Task: estimate the PET-OMat-S (machine-learned potential) result for FeSbS [Pmn2$_1$, no. 31].
Answer: formation energy -0.27 eV/atom

Task: estimate the r²SCAN result for ferroelectric LiNbO3 [R3c].
Answer: field gradient Vzz (Li) 0.057 ×10²¹ V/m², field gradient's asymmetry (Li) 0.00, quadrupole coupling size (Li) 0.055 MHz, highest NQR line (Li) 0.028 MHz, field gradient Vzz (Nb) 3.25 ×10²¹ V/m² and field gradient's asymmetry (Nb) 0.00
Experimentally, LiNbO3 (R3c) has a quadrupole coupling of 0.0552 MHz (for Li, for ⁷Li).

Q: What does r²SCAN give for Ba3HfZrTiO9 [P3m1] (+1% biaxial strain in the (0001) plane)?
A: The calculated band gap is 2.95 eV.

Q: What does GGA-PBEsol give for a neutral vacant C site in YFeC [P4$_2$/mmc, no. 131] (supercell size: 24 atoms, reference: pure elements)?
A: The formation energy is 1.69 eV.

Q: What does r²SCAN+rVV10 give for Hf2PNSe [Pnma]?
A: The net magnetic moment is 0.00 μB/atom.

Task: estimate the r²SCAN result for Hf2ON2 [I4/mmm].
Answer: electron Frohlich coupling 0.993, electron polaron binding 93 meV, electron polaron mass 0.49 m_e and mean longitudinal polar phonon 92 meV

Q: What does HSE give for K$_3$InU$_3$S$_8$ [R$\bar{3}$m, no. 166]?
A: The calculated band gap is 0.00 eV.

Task: estimate the r²SCAN with HSE06 band edges result for a vacant C site in 27R-silicon carbide [R3m, no. 160] (under growth conditions most conducive to the defect, on the 3a site at (0, 0, 0.25)).
Answer: formation energy with Fermi level in mid gap 3.43 eV

Task: estimate the r²SCAN result for RhPb$_2$ [I4/mcm, no. 140].
Answer: bulk modulus 92 GPa

Q: What does r²SCAN give for LuRuO$_4$ [P2$_1$/c, no. 14]?
A: The mean electron effective mass is 1.10 m_e.

Q: What does r²SCAN+U give for FeSb4O12 [P1]?
A: The elastic constant (C45) is -4.8 GPa, the elastic constant (C46) is -2.9 GPa and the elastic constant (C56) is 3.8 GPa.

Task: estimate the r²SCAN result for ZrNiPt$_2$ [I4/mmm, no. 139].
Answer: states at the Fermi level per eV per atom of its element (Zr 4d) 0.33, states at the Fermi level per eV per atom of its element (Ni 3d) 0.61 and states at the Fermi level per eV per atom of its element (Pt 5d) 0.26

Q: What does HSE06 with spin–orbit coupling give for chalcopyrite copper gallium selenide?
A: The undoped Seebeck coefficient (a, 900 K) is -495 μV/K and the undoped Seebeck coefficient (c, 900 K) is -480 μV/K.

Q: What does r²SCAN give for Ti5CoSb3 [P63/mcm]?
A: The states at Fermi level with spin-orbit coupling is 0.55 per eV per atom.

Q: What does LDA give for the (001) surface of ZrTiSi [I4/mmm, no. 139] (22.0 Å slab)?
A: The density of states within about 0.2 eV of the Fermi level is 1.103 states/eV per atom.

Task: estimate the r²SCAN result for LaCoGe2 [Cmcm].
Answer: elastic constant (C44) 67.5 GPa, elastic constant (C55) 49.1 GPa and elastic constant (C66) 60.1 GPa

Task: estimate the r²SCAN result for Mg$_2$Zr$_3$PdPt$_2$Al [Amm2, no. 38].
Answer: permittivity at 633 nm (ε1) -6.6 and permittivity at 633 nm (ε2) 24

Task: estimate the r²SCAN result for Li$_3$Mn$_3$O$_8$ [R$\bar{3}$m, no. 166].
Answer: net magnetic moment 0.57 μB/atom

Task: estimate the r²SCAN+rVV10 result for C13H16O5 [C2].
Answer: electron mass (along b) 1.7 m_e and electron mass (along a) 11 m_e

Q: What does r²SCAN+rVV10 give for ordered Fe$_2$Sb$_{0.75}$As$_{0.25}$ [I4mm, no. 107] (remark: doubtful: it includes the strain energy of another functional's geometry)?
A: The energy of mixing from Fe2As and Fe2Sb in the P4/nmm structure is 19.45 meV/atom.

Q: What does HSE give for CoMnO$_4$ [P$\bar{1}$, no. 2]?
A: The calculated band gap is 1.49 eV.

Task: estimate the r²SCAN+rVV10 result for amorphous Hf60Al20Zr14Si6 oxide (remark: a learned potential made the glass; this method failed its lab check; its conductivities tend to be low).
Answer: Allen-Feldman thermal conductivity (100 K) 0.383 W/(m K), Allen-Feldman thermal conductivity (150 K) 0.541 W/(m K), Allen-Feldman thermal conductivity (200 K) 0.664 W/(m K), Allen-Feldman thermal conductivity (250 K) 0.755 W/(m K), Allen-Feldman thermal conductivity (400 K) 0.907 W/(m K) and Allen-Feldman thermal conductivity (500 K) 0.955 W/(m K)

Task: estimate the r²SCAN result for Ra$_2$CuScO$_4$ [P4/mmm, no. 123].
Answer: formation energy -2.71 eV/atom

Q: What does r²SCAN+U shifted to the HSE06 gap give for UAg3Br2Cl6 [#12]?
A: The refractive index at 589 nm (at 30° from c) is 2.13, the refractive index at 589 nm (at 41° from a) is 2.40 and the refractive index at 589 nm (along b) is 2.44.